Formula; Symmetry; Case; Functional; Remark; Result; measured
Rh(001)/ZrO2(110) (polar orthorhombic hafnia type) interface; -; -; r2SCAN+rVV10; this method failed a lab check: a work of adhesion's change between two substrates; "work of separation W_sep 1.85 J/m²; adhesion energy Wad (capped at twice the metal's surface energy) 1.85 J/m²; equilibrium contact angle 113 deg"; -
Ba2Zn3Ga4Al; No. 115; -; DFT-r2SCAN; -; "Ba 5p electron count per atom (filled states) 5.9; band center ε_5p − EF of occupied Ba states -13.30 eV; Zn 3d electron count per atom (filled states) 10; band center ε_3d − EF of occupied Zn states -7.33 eV; Ga 4s electron count per atom (filled states) 1.4; band center ε_4s − EF of occupied Ga states -5.97 eV"; -
zinc-blende InP; F-43m; P on In's site next to a vacancy of In; DFT-HSE06; "P_In–v_In can rearrange into a lower defect; v_In(0) can rearrange into a lower defect; the host may rearrange around v_In(0); v_In can rearrange into a lower defect"; association energy (neutral pair from neutral constituents, energy released on pairing) 2.28 eV; -
In2GaBAs4; No. 25; -; PET-OMAD-S (machine-learned potential); without LO-TO splitting; maximum zone-center phonon frequency (no LO-TO splitting) 545 cm^-1; -
BaBON; No. 14; -; DFT-r2SCAN; -; "formation energy relative to the convex hull 0.0 meV/atom; E_coh 6.09 eV atom⁻¹; mass density 4.96 g cm⁻³"; -
Sr3Ga2As4; C2/c; -; r2SCAN+rVV10; -; "average atomic basin volume of strontium from Bader analysis 20.2 Å3; average atomic basin volume of gallium from Bader analysis 16.8 Å3; average atomic basin volume of arsenic from Bader analysis 36.4 Å3"; -
Na3BiSc2Te6; No. 12; -; r2SCAN+rVV10; -; E_f -1.15 eV atom⁻¹; -
HgSn3SbP; P21/m; -; r2SCAN+rVV10; -; "principal component of the electric field gradient at the antimony site 1.17 ×10²¹ V/m²; absolute value of the nuclear quadrupole coupling constant of antimony 15.3 MHz; position of the highest-frequency peak in the antimony NQR spectrum 4.58 MHz; principal component of the electric field gradient at the phosphorus site 1.33 ×10²¹ V/m²; η of the EFG at P 0.63"; -
Ca3Al2N4; C2/c; Si on Al's site, in the growth that favours it most; r2SCAN with HSE06 band edges; -; "formation energy at the VBM for charge state +1 -1.74 eV; formation energy at the VBM for charge state 0 1.95 eV; formation energy at the VBM for charge state -1 6.15 eV"; -
C5H8N2O5; No. 2; -; r2SCAN+rVV10; -; "N 2p electron count per atom (filled states) 4.0; centroid of the occupied N 2p PDOS (E_VBM = 0) -4.87 eV"; -
Cs2LiAlBr6; No. 225; -; r2SCAN+rVV10; -; effective mass of electrons 0.42 m_0; -
CuInNpSe3; No. 63; -; r2SCAN+rVV10; -; energy separation to the next valence band of the same spin 0.31 eV; -
AuSb2S2; No. 11; -; r2SCAN+rVV10; -; cell volume per atom 26.1 A^3/atom; -
K2CuSbCl6; P1; 121Sb Mössbauer spectrum; r2SCAN+rVV10; -; "Sb isomer shift relative to InSb -9.66 mm/s; signed quadrupole coupling constant (QCC) of Sb 2.61 mm/s; principal component of the electric field gradient at the antimony site -5.95 ×10²¹ V/m²; η of the EFG at Sb 0.48"; -
Sr2Pd3Sn; R-3m; -; DFT-r2SCAN; -; "C_abs/V of a small sphere in water (400–700 nm) 28 μm²/μm³; C_abs/V of a small sphere in water (700–1350 nm) 6.0 μm²/μm³"; -
BaSe2; C2/c; -; r2SCAN+SOC; The undoped crystal's own electrons and holes change the coefficient by 10 μV/K or more up to 10¹⁹ per cm³ at 900 K, and the second set's often at heavier doping and lower temperature too. Those values, of which some even have their sign reversed, hang on the gap, and on giving electrons and holes the same relaxation time. r2SCAN usually makes a gap too narrow. HSE06 gives these bands a gap of 1.58 eV; "Seebeck coefficient along the maximum-conductivity direction at zero doping and T = 600 K -790 μV/K; Seebeck coefficient along the maximum-conductivity direction at zero doping and T = 900 K -585 μV/K; undoped Seebeck coefficient along the second-best conducting direction at 600 K -636 μV/K; undoped Seebeck coefficient along the second-best conducting direction at 900 K -462 μV/K"; -
Ag7S2ClF2; No. 44; -; DFT-r2SCAN; -; energy offset between the first and second valence bands 0.01 eV; -
Mg3Au12In; No. 123; -; DFT-r2SCAN; -; "spectral reflectance R(λ) at 450 nm 58 %; spectral reflectance R(λ) at 550 nm 63 %; spectral reflectance R(λ) at 633 nm 73 %; spectral reflectance R(λ) at 650 nm 75 %"; -
Sr5Sn2; No. 15; -; DFT-r2SCAN; -; second-order elastic constant C46 1.5 GPa; -
ZrNiGe2; P4/nmm; (103) surface; DFT-r2SCAN; -; E_surf 1.55 J/m²; -
U3O6S2; Amm2; -; r2SCAN+U; -; "U 6d electron count per atom (filled states) 1.8; centroid of the occupied U 6d PDOS (E_VBM = 0) -4.57 eV; U 5f electron count per atom (filled states) 2.5; centroid of the occupied U 5f PDOS (E_VBM = 0) -2.42 eV; O 2p electron count per atom (filled states) 4.5; centroid of the occupied O 2p PDOS (E_VBM = 0) -3.92 eV"; -
ZrNbAs; No. 139; -; TM; -; cell volume per atom 18.1 A^3/atom; -
AlB2-type ZrB2; -; -; rev-vdW-DF2; -; cell volume per atom 10.2 A^3/atom; volume 10.18 Å³/atom (diffraction)
ordered Mg0.25Cd0.75Te; No. 38; Cr_Mg; DFT-HSE06; -; "donor level (1+/0) above Ev 0.03 eV; donor ionization energy (1+/0) 1.88 eV; acceptor ionization energy (0/1-) 1.47 eV; acceptor level (0/1-) below Ec 0.45 eV"; -
SiS; Cmc21; at 600 K; r2SCAN+rVV10; -; "median vg of heat-carrying phonons along the κ_max direction 3.8 km/s; median phonon scattering time for heat-carrying modes in the direction of best heat conduction 2.6 ps"; -
SrLa2Ru; No. 164; -; DFT-r2SCAN; -; cell volume per atom 38.0 A^3/atom; -
Ag2ZnCl5; C2/c; -; r2SCAN+rVV10; -; "Ag 4d projected DOS at the Fermi level (states/eV per Ag atom) 0.86; Zn 3d projected DOS at the Fermi level (states/eV per Zn atom) 0.033; Cl 3p projected DOS at the Fermi level (states/eV per Cl atom) 0.46"; -
NaCa2AsO; P4/mmm; -; DFT-r2SCAN; -; "in-plane electron effective mass m*ab 0.52 m_0; me*[001] 0.15 m_0"; -
GaAl3N2P2; No. 156; -; DFT (LDA); doubtful: it includes the strain energy of another functional's geometry; E_f -0.65 eV atom⁻¹; -
TlCaSbBr6; No. 149; -; DFT-PBEsol; -; "lowest zone-centre optic mode frequency (negative when imaginary) 15.03 cm^-1; one-third of the trace of the high-frequency dielectric tensor 4.351; mean long-wavelength refractive index 2.086"; -
SnSe; No. 87; -; r2SCAN+SOC; -; r2SCAN band gap with spin-orbit coupling 1.04 eV; SnSe (orthorhombic distorted rocksalt): band gap 0.9 eV
C2H10CdCl4N2; P21/c; (010) surface, ending in HCl over H; r2SCAN+rVV10; -; "outward shift δz of outer Cl atoms with respect to mid-slab -0.02 angstrom; outward shift δz of outer H atoms with respect to mid-slab -0.02 angstrom"; -